First-principles data

Calculations on FeGeO3 clinopyroxene (C2/c) with r2SCAN+U yield a high-frequency edge of the phonon DOS of 866 cm-1, a frequency of the uppermost LO branch as q → 0 of 849 cm-1, an average phonon frequency of 379 cm-1, a Debye temperature from the mean lattice vibrational frequency of 728 K, a largest phonon band gap of 114 cm-1 and a zero-point vibrational energy of 70.5 meV per atom.
With r2SCAN, we obtain for ordered Sr0.5Ca0.5Ge2 (Immm, #71) a Fermi-level DOS projected onto Sr 4d orbitals (per eV per Sr atom) of 0.28, a Fermi-level DOS projected onto Ca 3d orbitals (per eV per Ca atom) of 0.21, a Fermi-level DOS projected onto Ge 4s orbitals (per eV per Ge atom) of 0.062 and a Fermi-level DOS projected onto Ge 4p orbitals (per eV per Ge atom) of 0.27.
With r2SCAN+rVV10, we obtain for gallium phosphide (110) with a ruthenium diarsenide (010) overlayer a work of separation W_sep of 1.68 J m-2, a minimum atom–atom distance between film and substrate of 2.46 Å and an interface dipole (ID) of -0.27 eV.
With r2SCAN, we obtain for the crystalline Ta3Hf–a-HfO2 interface, with 4.5 interfacial O atoms per nm² (remark: a learned potential made the glass) a vacuum work function of the separated metal slab of 4.308 eV and an unrelaxed work of adhesion of 2.887 J m-2.
With r2SCAN+rVV10, we obtain for Janus SnSeS (P3m1, #156) (at 300 K) a phonon thermal conductivity of 8.6 W/m-K, a κL (isotopically pure) of 8.7 W/m-K, a κL at 100 nm grain size of 4.9 W/m-K, a thermal diffusivity due to phonons of 5.5 mm²/s, an isochoric heat capacity per unit volume of 1.57 MJ/(m³ K) and a heat-capacity-weighted anharmonic phonon linewidth as a percentage of frequency of 2.1.
Calculations on Sr8IrIn2 (C2/m, #12) with r2SCAN yield an average net Bader charge per Sr atom of 1.09 e, an average net Bader charge per Ir atom of -3.29 e and an average net Bader charge per In atom of -2.70 e.
With PBEsol, we obtain for LiO (lithium peroxide) (Pnma, #62) a mean atomic volume of 8.1 A^3/atom. Experimentally, LiO (P63/mmc) has a volume of 8.47 Å³/atom (diffraction).
With r2SCAN+U, we obtain for Ac2MgVO6 (R-3, #148) a magnitude of CQ(O) of 0.815 MHz and a max. NQR freq. (O) of 0.228 MHz.
With r2SCAN, we obtain for CaSc5S6 (C2/m) a visible light transmission (VLT) through a 10 nm film of 83 %, a hyperbolic window width of 0.00 eV and a mean imaginary part of the interband dielectric function from 800 to 2500 nm of 11.
With r2SCAN, we obtain for Sc3Co2Cd (P4/mmm, #123) a computed Eg of 0.00 eV.
With r2SCAN+rVV10, we obtain for glassy Al-B-Si-O-N (cation ratio Al:B:Si = 39:32:29, N/(N+O) = 0.49) (remark: a learned potential made the glass) a site-averaged Al Born charge of 2.84 e, a site-averaged B Born charge of 2.08 e, a site-averaged N Born charge of -2.20 e, a site-averaged O Born charge of -1.91 e and a site-averaged Si Born charge of 3.22 e.
Calculations on CsK2Ag3C6 (C2/m, #12) with vdW-DF (remark: doubtful) yield an electron band mass of 0.56 mₑ.
With r2SCAN, we obtain for Sc2Hf (C2/m) an average net Bader charge per Sc atom of 0.96 e and an average net Bader charge per Hf atom of -1.92 e.
With r2SCAN, we obtain for Zr3Co4Ga2 (C2/m, #12) a G of 41.4 GPa, a Young's modulus (Y) of 112 GPa, a Poisson's ratio of 0.35, a density ρ of 7.69 g/cc, a bulk modulus of 124 GPa and an elastic anisotropy (universal index) of 1.3.
With r2SCAN+U, we obtain for La5Mo2O12 (P1, #1) a maximum sphere-projected spin moment of 1.04 Bohr magnetons.
With r2SCAN+SOC, we obtain for Hf2CSe (R3m, #160) an electronic density of states near the Fermi level (within about 0.4 eV) of 0.136 states/eV per atom.
With r2SCAN+rVV10, we obtain for K4BaV2S8 (Ibam) an rms vibrational amplitude of K in the a direction at 298 K of 0.162 Å, a K rms displacement from equilibrium along b, ⟨u_b²⟩^(1/2), at 298 K of 0.179 Å, a root mean square atomic displacement (K, ∥ c, 298 K) of 0.157 Å, an rms vibrational amplitude of Ba in the a direction at 298 K of 0.121 Å, a Ba rms displacement from equilibrium along b, ⟨u_b²⟩^(1/2), at 298 K of 0.118 Å and a root mean square atomic displacement (Ba, ∥ c, 298 K) of 0.108 Å.
Calculations on the (10-17) surface of Ti2Nb2C3 (R-3m) with the study of adsorption in HSE06 (starting from r2SCAN's structures) yield a HSE06-calculated chlorine adsorption energy ΔE_Cl of -2.895 eV.
Calculations on the (103) surface of TbCuAsH (P4/nmm) with r2SCAN yield a surface energy of 1.08 J m-2.
With r2SCAN, we obtain for Ca8Mg2Zn (C2/m, #12) a shortest Ca–Zn distance of 3.02 Å and a shortest Ca–Mg distance of 3.34 Å.
With r2SCAN+U+rVV10, we obtain for CuFe2Cl6 (Cc, #9) an average net Bader charge per Cu atom of 0.95 e, an average net Bader charge per Fe atom of 1.36 e and an average net Bader charge per Cl atom of -0.61 e.
With HSE06, we obtain for SnWO4 (tin tungstate) (Cmmm, #65) a computed Eg of 1.20 eV. Measurements on SnWO4 (β, P213) find an optical gap of 2.91 eV (powder, microcubes).
Calculations on Rb2Sb4S7 (P-1, #2) with r2SCAN+rVV10 yield a formation energy of -0.66 eV atom⁻¹.
With r2SCAN, we obtain for the Gd5Y3O12(011) surface (I2_12_12_1, #24) (top layer GdO3, then GdY, GdO3 and GdO2, from the bulk band edges) a surface ionization potential (IP) of 4.78 eV.
With r2SCAN, we obtain for BiSnSbO6 (P-31c, #163) a distance to the convex hull of 29 meV per atom, a cohesive energy of 4.40 eV atom⁻¹, a density ρ of 7.34 g/cc and a formation energy with SOC of -1.536 eV atom⁻¹.
With PBEsol, we obtain for MnCo2Al (Fm-3m, #225) (+0.8% biaxial strain in the (110) plane) a density ρ of 7.378 g/cc, a mean NN distance of 2.434 Å, a minimum distance from Al to its nearest neighbors of 2.435 Å, a maximum first-shell Al–neighbour separation r_max of 2.454 Å and an out-of-plane strain normal to (110) of -0.479 %.
Calculations on a neutral vacancy on the Er sublattice (V_Er) in Er5Tl3 (P6_3/mcm, #193) (site 4d at 1/3 2/3 0, Er-rich) with r2SCAN yield a defect formation energy without geometry optimisation of 2.70 eV.
Calculations on CuNiMnSe4 (Imma, #74) with r2SCAN yield a magnitude of CQ(Ni) of 2.83 MHz, a max. NQR freq. (Ni) of 1.54 MHz, a Vzz at the Mn nucleus of 0.60 ×10²¹ V/m², a (Vxx − Vyy)/Vzz at the Mn site of 0.85, a magnitude of CQ(Mn) of 4.81 MHz and a max. NQR freq. (Mn) of 1.30 MHz.
Calculations on Ni replacing W (Ni_W) in ordered W0.5Mo0.5S2 (Amm2, #38) (in the growth that favours it most) with r2SCAN+rVV10 with HSE06 band edges yield an energy of formation for net charge -4 with the electron chemical potential at the VBM of 8.44 eV.
Calculations on Cl replacing O (Cl_O) in Y2MoO3(SeO3)3 (P-1, #2) (site 2i at 0.21 0.17 0.95) with r2SCAN with HSE06 band edges yield a zero-phonon line (ZPL) for hole capture at q = 0 of 2.54 eV, a lattice reorganization energy λ (h⁺ capture, initial q = 0) of 0.78 eV, an average vibrational quantum for hole capture by a center of charge 0 of 75 meV, a Huang–Rhys factor S (lower bound, hole capture, q = 0) of 10.4, a classical activation energy for non-radiative capture of a hole by the defect with charge 0 of 1.01 eV and a peak emission energy Eem for hole capture at charge 0 (if radiative) of 1.77 eV.
With HSE06, we obtain for ordered Mg0.125Zn0.875Se (F-43m, #216) a mean atomic volume of 23.6 A^3/atom.
With r2SCAN, we obtain for PtAuAl4 (P4/mmm) a N(EF) of 0.34 per eV per atom.